* C₁₄H₁₀CoN₆O₄ in Cc, #9: r2SCAN+rVV10 shear modulus μ 5.6 GPa, elastic modulus 15.5 GPa, Poisson ratio 0.37, D_calc 1.70 g cm⁻³, hydrostatic bulk modulus 20.0 GPa, AU 1.8
* Hg₂Cd₂ZnTe₅ in I-4m2, #119: r2SCAN λ (r2SCAN, 0.1 holes/atom) 0.25, logarithmic average phonon frequency ω_log at 0.1 holes per atom in r2SCAN 5.5 meV, superconducting critical temperature Tc at a hole doping of 0.1 per atom (anisotropic theory, r2SCAN) 0.0 K, r2SCAN superconducting transition temperature at a doping of 0.1 holes per atom 0.0 K
* Na₃Ga₃Sb₄ in I-43d, #220: r2SCAN volume per atom 24.9 Å3/atom
* FeRu5Al4 in P4/mmm: r2SCAN mean net atomic charge of Fe from Bader analysis 0.56 e, mean net atomic charge of Ru from Bader analysis -1.76 e, mean net atomic charge of Al from Bader analysis 2.06 e
* SrScAg₂Ga₂ in P-3m1, #164: TPSS density of states N(E) averaged over approximately EF ± 0.2 eV 0.503 states/eV per atom
* lithium triborate in P2₁, #4: r2SCAN calculated minimum vertical gap between the valence and conduction bands 8.89 eV [measured: LiB3O5 (Pna21): optical gap = 8.0 eV (single crystal, absorption edge at 155 nm)]
* BaSi₄O₉ in P-6c2, #188: r2SCAN thermal-expansion term (dE_g/dT)_TE at room temperature -0.12 meV/K, thermal-expansion term of the zero-point band-gap renormalisation -41 meV, thermal expansion contribution to the band gap renormalization at room temperature (including zero-point expansion) -63 meV
* NaIn₅Te₆ in P-3m1, #164: r2SCAN+rVV10 ΔHf -0.51 eV/atom
* I4/mmm La2O2Te(102) on Pm-3m PbTiO3(100): r2SCAN+rVV10 with HSE06 band edges barrier height for holes going from La₂O₂Te to PbTiO₃ 1.76 eV, barrier height for electrons going from PbTiO₃ to La₂O₂Te 1.67 eV
* ZrAg₄Zn₅ in P4/mmm, #123: r2SCAN electronic DOS at the Fermi energy 0.34 per eV per atom
* NaCuSe in Cmme, -1% biaxial strain in the (001) plane: AM05 volume per atom 25.0 Å3/atom [measured: unstrained NaCuSe (P4/nmm): volume = 19.11 Å³/atom (diffraction)]
* CdI2-type cobalt(II) bromide: PBE ΔHf -0.31 eV/atom [measured: formation enthalpy = -220.9 kJ/mol (C6, 298 K)]